Calculated properties

amorphous 54Al2O3·46B2O3 by r2SCAN+rVV10 (remark: a learned potential made the glass) => vibrational entropy (300 K) 1.53 k_B per atom, zero-point vibrational energy (ZPVE) 109 meV/atom
tetragonal Ta4Rh (I4/m, #87), (1 1 0) surface, 5.0 Å film by PBEsol+DMFT => Sommerfeld constant 15.485 mJ/(mol K²)
tetragonal CuFeAlS4 (P4_122, #91) by r2SCAN meta-GGA => distance to the convex hull 59 meV/atom, cohesive energy (E_coh) 4.14 eV/atom, D(E_F) 0.09 per eV per atom, γ_band 1.40 mJ/(mol K²), crystallographic density D_x 3.93 g/cc
orthorhombic Sc5ZrGa6 (Cmmm, #65) by r2SCAN meta-GGA => distance to the convex hull 92 meV/atom, cohesive energy (E_coh) 4.17 eV/atom, D(E_F) 0.52 per eV per atom, γ_band 14.6 mJ/(mol K²), crystallographic density D_x 5.44 g/cc
MgAgAs-type TiPtGe by r2SCAN, harmonic => r2SCAN ratio of the top to the bottom of the first phonon gap (1 if gapless) 1.06, zero-point energy (r2SCAN) 35.4 meV/atom, entropy of lattice vibrations at 298 K at the r2SCAN level 90.9 J/(mol K)
tetragonal Co2NiCdN (P4/mmm, #123) by PBEsol+DMFT => Sommerfeld constant 53.45 mJ/(mol K²)
amorphous Ge49Si8Te29Se14 by r2SCAN+rVV10 (remark: a learned potential made the glass) => vibrational entropy (300 K) 4.82 k_B per atom, zero-point vibrational energy (ZPVE) 27.5 meV/atom
monoclinic NbWS4 (P2/m, #10) by PBEsol+DMFT => Sommerfeld constant 9.330 mJ/(mol K²)
trigonal TiBr2 (P-3m1, #164) by r2SCAN+U+rVV10 => phonon entropy S_ph(50 K) 16.2 J/(mol K), phonon entropy S_ph(100 K) 45.0 J/(mol K), phonon entropy S_ph(200 K) 87.6 J/(mol K), phonon entropy S_ph(298 K) 115.5 J/(mol K), phonon entropy S_ph(600 K) 166.5 J/(mol K), phonon entropy S_ph(1000 K) 204.6 J/(mol K) [experimental value: standard entropy 119.7 J/(mol K) (298 K)]
monoclinic Nb10SnPb (C2/m, #12) by PBEsol+DMFT => Sommerfeld constant 29.26 mJ/(mol K²)
orthorhombic CsHg2F8 (Immm, #71) by r2SCAN meta-GGA => distance to the convex hull 0.0 meV/atom, cohesive energy (E_coh) 2.34 eV/atom, D(E_F) 0.20 per eV per atom, γ_band 5.3 mJ/(mol K²), crystallographic density D_x 5.16 g/cc, E_form (SOC) -1.569 eV/atom
monoclinic NbFePt3 (C2/c, #15) by r2SCAN meta-GGA => distance to the convex hull 55 meV/atom, cohesive energy (E_coh) 6.17 eV/atom, D(E_F) 0.57 per eV per atom, γ_band 6.65 mJ/(mol K²), crystallographic density D_x 16.08 g/cc, E_form (SOC) -0.526 eV/atom
Co4PdCu (P-6) by PBEsol+DMFT => Sommerfeld constant 166.02 mJ/(mol K²)
tetragonal Ta5GeB2 (I4/mcm, #140) by r2SCAN meta-GGA => Cv (T = 50 K) 35.2 J/(mol K), Cv (T = 100 K) 95.2 J/(mol K), Cv (T = 200 K) 148.8 J/(mol K), Cv (T = 298 K) 171.2 J/(mol K), Cv (T = 600 K) 191.2 J/(mol K), Cv (T = 1000 K) 196.8 J/(mol K)
trigonal Hf2Zr3N4 (P-3m1, #164) by r2SCAN, quasi-harmonic to first order, at constant pressure, with the electrons' part, if any => r2SCAN-calculated heat capacity Cp at 300 K 188.1 J/(mol K)
cubic Fe6NiGaN2 (Fm-3m, #225) by r2SCAN meta-GGA => distance to the convex hull 147 meV/atom, cohesive energy (E_coh) 4.55 eV/atom, D(E_F) 0.92 per eV per atom, γ_band 21.6 mJ/(mol K²), crystallographic density D_x 7.55 g/cc
orthorhombic Sc2CoAs (Amm2, #38), +1.2% biaxial strain in the (010) plane by PBEsol+DMFT => Sommerfeld constant 6.548 mJ/(mol K²)
cubic FeGe (Pm-3m, #221) by PBEsol+DMFT => Sommerfeld constant 1.152 mJ/(mol K²) [experimental value: FeGe (P213): Sommerfeld coefficient 10.6 mJ/(mol K²) (at low temperatures, from the heat capacity, on single crystals)]
tetragonal ZrIr3Al2 (P4/mmm, #123) by r2SCAN meta-GGA => distance to the convex hull 10 meV/atom, cohesive energy (E_coh) 6.73 eV/atom, D(E_F) 0.27 per eV per atom, γ_band 3.90 mJ/(mol K²), crystallographic density D_x 13.5 g/cc, E_form (SOC) -0.998 eV/atom
amorphous 95SiO2·5CaO by r2SCAN+rVV10 (remark: a learned potential made the glass) => vibrational entropy (300 K) 1.73 k_B per atom, zero-point vibrational energy (ZPVE) 103 meV/atom
monoclinic Na2Cu2S3 (C2/m, #12) by r2SCAN meta-GGA => distance to the convex hull 23 meV/atom, cohesive energy (E_coh) 3.41 eV/atom, D(E_F) 0.59 per eV per atom, γ_band 9.66 mJ/(mol K²), crystallographic density D_x 3.56 g/cc
orthorhombic TaWMoCo5 (Amm2, #38) by PBEsol+DMFT => Sommerfeld constant 34.912 mJ/(mol K²)
TiAl3, (111)-oriented film, about 11 Å thick by PBEsol+DMFT => Sommerfeld constant 3.704 mJ/(mol K²)
hexagonal La10Sn3Sb3 (P-62m, #189) by r2SCAN meta-GGA => distance to the convex hull 8 meV/atom, cohesive energy (E_coh) 4.55 eV/atom, D(E_F) 0.63 per eV per atom, γ_band 23.8 mJ/(mol K²), crystallographic density D_x 6.44 g/cc, E_form (SOC) -1.011 eV/atom